r²SCAN gives K₄P₂O₆·4H₂O (Cc) a stiffness coefficient c46 of -3.5 GPa.
r²SCAN+rVV10 gives Ba₆Te₂Se₃S (C2/m) (temperature: 300 K) an ω at 50% κph accumulation of 38 cm⁻¹ and an ω at 90% κph accumulation of 81 cm⁻¹.
r²SCAN predicts that Ta₆Nb₅Sb (Immm) has an average net Bader charge per Ta atom of 0.01 e, an average net Bader charge per Nb atom of 0.19 e and an average net Bader charge per Sb atom of -1.02 e.
HSE06 gives CsLaCdSe₃ (Cmcm) a calculated minimum direct band gap of 3.04 eV, a calculated band gap with SOC of 2.91 eV and a calculated direct band gap with SOC of 2.91 eV.
HSE06 gives CaLaSe₂ (P4/mmm) a volume of 27.3 Å³/atom.
DSH gives GaAl3N4 (P3m1) (+1.5% uniaxial strain along [0001]) a calculated minimum direct energy gap of 5.205 eV. When Al0.75Ga0.25N (alloy, wurtzite, P63mc) is measured, the band gap is 5.25 eV (film, 300 K, deep-UV photoluminescence).
r²SCAN+rVV10 predicts that C₁₀H₁₂N₄OS (P1̄) has an energy above the hull (EAH) of 246 meV per atom, a crystal binding energy relative to isolated atoms of 4.72 eV per atom and a ρ of 1.52 g/cm^3.
HSE06 gives an oxygen divacancy (V(O)–V(O)) in monoclinic ZrO₂ an association energy for Fermi level at the host's own trapped hole's level (positive if bound) of -0.67 eV, an association energy for EF = Ev + Eg/2 (positive if bound) of -0.67 eV, an association energy for n-type limit, EF = Ec (positive if bound) of 0.22 eV and an association energy for neutral defects (positive if bound) of 0.04 eV.
r²SCAN shifted to the HSE06 gap gives Ra₃ZnGe₂O₈ (P3̄m1) an ordinary-ray index of refraction at a wavelength of 589 nm of 1.89 and a RI at 589 nm (along c) of 1.93.
r²SCAN predicts that Pb₅S₄Se (I4/m) has a bulk modulus B0 of 56 GPa.
r²SCAN+rVV10 gives SnBi2Po4 (R-3m) a calculated band gap with SOC of 0.00 eV.
PBEsol predicts that carbon on the phosphorus site in BaGaP₂O₈ (P3̄) (1 out of 6) has a near-Fermi-level density of states (DOS, window half-width ≈ 0.4 eV) of 0.662 states/eV per atom.
r²SCAN predicts that Zr6Ga2B (P-62m) has a size of the B NMR quadrupolar coupling CQ of 0.899 MHz and a frequency of the uppermost B NQR line of 0.449 MHz.
r²SCAN predicts that ZrS (P4/nmm) (temperature: 300 K) has a 50% thermal conductivity accumulation frequency at 100 nm grain size of 93 cm⁻¹ and a 90% thermal conductivity accumulation frequency at 100 nm grain size of 241 cm⁻¹.
r²SCAN gives CaCu₂S₂ (P3̄m1) a ρ of 4.49 g/cm^3, a decomposition energy (negative if stable) of 17 meV per atom and a crystal binding energy relative to isolated atoms of 4.26 eV per atom.
r²SCAN gives C12H10CuIN4 (P-1) an electronic band gap at the r2SCAN level without SOC of 2.13 eV.